DFT results

| crystal | space group | system | expt. | theory | remark | result |
|---|---|---|---|---|---|---|
| ZnMg2Sr | Cmcm, orthorhombic | - | - | r²SCAN | - | shear modulus 15.7 GPa; Young's modulus 40.3 GPa; Poisson ratio 0.28; density 3.13 g/cm³; hydrostatic bulk modulus 30.1 GPa; universal anisotropy index 4.1 |
| Hf3SiO8 | P-43m | Sb substituting for Si, 1 in 4 | - | HSE06 | - | calculated widest gap near the Fermi level 3.305 eV; calculated gap between filled and empty levels 1.335 eV; net spin moment of the cell 1 μB; largest spin moment on one atom 0.209 μB |
| AuYSrTe2Se | Cmcm, orthorhombic | - | - | r2SCAN+rVV10 | - | energy above hull 63 meV/atom; cohesive energy 4.45 eV/atom; density 6.96 g/cm³; formation energy with spin-orbit coupling -1.470 eV/atom |
| La2CaC | P-3m1, trigonal | - | - | r²SCAN | - | field gradient's asymmetry (Ca) 0.00; field gradient's asymmetry (La) 0.00 |
| Ag2PO4 (001) | Fddd, orthorhombic | t_film = 11.8 Å | - | HSEsol | - | work function 8.1 eV |
| CGe7 | P3m1, trigonal | - | - | PET-MAD-S 1.6 (machine-learned potential) | - | bulk modulus 77 GPa |
| WTaS2Te2 | P3m1, trigonal | -1.2% biaxial strain parallel to (0001) | - | r2SCAN+D3(BJ) | - | lattice constant a 3.341 Å; lattice constant c 26.77 Å; density 8.778 g/cm³; mean distance to the nearest neighbour 2.574 Å; shortest distance from S to its first shell of neighbours 2.422 Å; longest distance from S to its first shell of neighbours 2.448 Å |
| Mg2CaSb2 | P-3m1, trigonal | - | - | r2SCAN+rVV10 | - | isochoric specific heat at 298 K 0.355 J/(g K) |
| CsNbF6 | R-3 | - | - | r²SCAN | - | rms displacement along one axis at 298 K (Cs) 0.192 Å; rms displacement along one axis at 298 K (Nb) 0.173 Å; rms displacement along one axis at 298 K (F) 0.226 Å |
| Li4Cl3Br | Pm-3m, cubic | - | - | HSE06 | without LO-TO splitting | top optical phonon 280 cm⁻¹ |
| Cu3CdMgSi | P63mc, hexagonal | - | - | HSE03 | - | calculated band gap 0.0 eV |
| Bi5MgLa3 | P63/mcm, hexagonal | - | - | r2SCAN+rVV10 | - | volume 30 Å³ per atom |
| Al5C3N | P63mc, hexagonal | - | - | HSE06 + spin-orbit coupling | - | undoped conductivity over relaxation time (a, 900 K) 0.0010 ×10¹⁸ per Ω m s |
| Cs5Au2HCl | Cmcm | - | - | r2SCAN+rVV10 | - | field gradient Vzz (H) 0.10 ×10²¹ V/m²; field gradient's asymmetry (H) 0.05; quadrupole coupling size (H) 0.0067 MHz; highest NQR line (H) 0.0051 MHz; field gradient Vzz (Cl) -0.88 ×10²¹ V/m²; field gradient's asymmetry (Cl) 0.00 |
| 15R-silicon carbide | - | - | electronic permittivity 6.52 (15R, in the basal plane, 300 K), refractive index 2.65 (15R, in the basal plane); SiC (15-layer polytype, R3m): size of the birefringence 0.0474 (doped, at 584 nm, interference fringes in a prism) | HSE06 | - | electronic permittivity 6.44; refractive index 2.54; birefringence 0.039; reflectance below the gap 0.189; electronic polarisability 3.18 Å³ per formula unit |
| MnS2 | P21/c | - | - | r²SCAN | - | hole mass (along b) 2.4 m_e; hole mass (at 12° from a) 3.5 m_e; hole mass (at 12° from the normal to the ab plane) 8.1 m_e |
| PtRh | P2/m, monoclinic | - | - | GGA-PBEsol | - | net moment 0.0 μB per atom |
| Au4Ag5Pd | P4/mmm, tetragonal | - | - | r²SCAN | - | field gradient Vzz (Pd) 0.90 ×10²¹ V/m²; field gradient's asymmetry (Pd) 0.00; quadrupole coupling size (Pd) 14.3 MHz; highest NQR line (Pd) 4.29 MHz |
| W4MgO12 | P-42m, tetragonal | - | - | r2SCAN+U | - | plasma frequency 2.84 eV; rms Fermi velocity 5.41 ×10⁵ m/s; resistivity times mean free path 34.3 ×10⁻¹⁶ Ω m²; lowest plasma frequency 0.47 eV; highest plasma frequency 3.46 eV; resistivity times mean free path along best axis 23.1 ×10⁻¹⁶ Ω m² |
| RuNi2Sr6O12 | C2/m, monoclinic | recoil-free γ-ray resonance absorption by ruthenium-99 | - | r²SCAN | - | isomer shift against Ru metal (Ru) 0.13 mm/s; quadrupole coupling (Ru) -0.33 mm/s; field gradient Vzz (Ru) -4.21 ×10²¹ V/m²; field gradient's asymmetry (Ru) 0.08 |
| AlCoRbCl6 | C2, monoclinic | - | - | HSE06 | - | calculated band gap 4.4 eV |
| CuPt3La2P4 | P-4m2, tetragonal | - | - | r²SCAN | - | quadrupole coupling size (Cu) 2.54 MHz; highest NQR line (Cu) 1.27 MHz |
| AuSb2P | Cm, monoclinic | - | - | HSE06 | - | calculated band gap with spin-orbit coupling 0.00 eV |
| Ga6PAs2Sb3 | P3m1, trigonal | neutral hydrogen interstitial, 36 atoms per supercell, pure elements as reference | - | HSE06 | doubtful: it includes the strain energy of another functional's geometry | defect formation energy 1.6 eV |